Computed values

[PBEsol+U+D4] CaCu2S4Si [I-42m]: average volume per atom = 18.9 Å3/atom
[HSE06] CsF6LiZr [P312]: average volume per atom = 19.0 Å3/atom
[r²SCAN] ordered Hf1.5Zr0.5Tc [P4/mmm]: average volume per atom = 19.1 Å3/atom
[r2SCAN+rVV10] C7H11N3O4 [P21]: average volume per atom = 9.0 Å3/atom
[PET-MAD-S 1.6 (machine-learned potential)] Ba2Pd6Sn3Sr [C2/m]: average volume per atom = 25.3 Å3/atom
[rev-vdW-DF2] FNS [P-421c], 3 GPa: average volume per atom = 12.8 Å3/atom
[PET-OMat-S (machine-learned potential)] MgPd3Ti2 [P4/mmm]: average volume per atom = 15.9 Å3/atom
[r²SCAN] Cu4Ge4Sc3 [Immm]: average volume per atom = 15.7 Å3/atom
[HSE12s] FeIrPtGa [F-43m] (remark: doubtful): average volume per atom = 14.2 Å3/atom
[r²SCAN] GaRu [C2/m]: average volume per atom = 13.8 Å3/atom; vs measured: GaRu (Pm-3m): volume = 13.64 Å³/atom (diffraction)
[SevenNet-l3i5+D3(BJ) (machine-learned potential)] C26H12S8 [P-1]: average volume per atom = 12.7 Å3/atom; vs measured: volume = 12.85 Å³/atom (113 K, diffraction)
[PBEsol] CCdN2 [I-42d]: average volume per atom = 16.8 Å3/atom; vs measured: CCdN2 (R-3m): volume = 13.10 Å³/atom (diffraction)
[r2SCAN+rVV10] Bi4SbSr2 [Fmmm]: average volume per atom = 33.9 Å3/atom
[r2SCAN+rVV10] AsBiO3 [P21/m]: average volume per atom = 16.1 Å3/atom
[MACE-MPA-0 (machine-learned potential)] AlMn2Sn [P4/mmm]: average volume per atom = 15.7 Å3/atom
[r²SCAN] MgSe3Zn2 [I-4m2], (001) biaxial strain, ε = -2%: average volume per atom = 23.4 Å3/atom
[r2SCAN+rVV10] BrIOPa [R3m]: average volume per atom = 25.4 Å3/atom
[r²SCAN] (GaxSb1−x)2O3 (x = 0.625) [C2/m], statistically disordered mixed crystal (remark: The cell didn't keep the structure that is given, since its atoms moved up to 1.7 Å from their sites, so its values are those of a distorted form): average volume per atom = 12.9 Å3/atom
[optPBE-vdW] Nb5CuAl4 [P4/mmm], -0.8% biaxial strain in the (110) plane: average volume per atom = 16.5 Å3/atom
[PET-MAD-S 1.6 (machine-learned potential)] CaMg5Se6 [C2/m], at 2 GPa: average volume per atom = 20.8 Å3/atom
[r2SCAN+rVV10] Cl2Cs2I4Re [C2/m]: average volume per atom = 38.0 Å3/atom
[PBEsol] Pt2Ru3Sc6 [Immm]: average volume per atom = 17.5 Å3/atom
[WC] SrBiSeS [R3m]: average volume per atom = 27.9 Å3/atom
[r2SCAN+U] Fe2O14Zn11 [P2/m]: average volume per atom = 11.6 Å3/atom
[r²SCAN] SbO(AsO4) [P41212]: average volume per atom = 14.5 Å3/atom; vs measured: SbO(AsO4) (P212121): volume = 14.04 Å³/atom (diffraction)
[r²SCAN] AlCuPd [Cmcm]: average volume per atom = 13.3 Å3/atom
[PET-OMAD-S (machine-learned potential)] BaPt3Cu2 [P6/mmm]: average volume per atom = 17.6 Å3/atom
[r²SCAN] FeGe2 [I4/mcm]: average volume per atom = 14.3 Å3/atom
[r²SCAN] Li3ScSe6U2 [C2/m]: average volume per atom = 23.3 Å3/atom
[r²SCAN] C2Hf3ScSn2 [P3m1]: average volume per atom = 17.5 Å3/atom
[HSE06] Co3IrNi [Cm]: average volume per atom = 12.6 Å3/atom
[r2SCAN-L] MgYZn [P-62m]: average volume per atom = 23.5 Å3/atom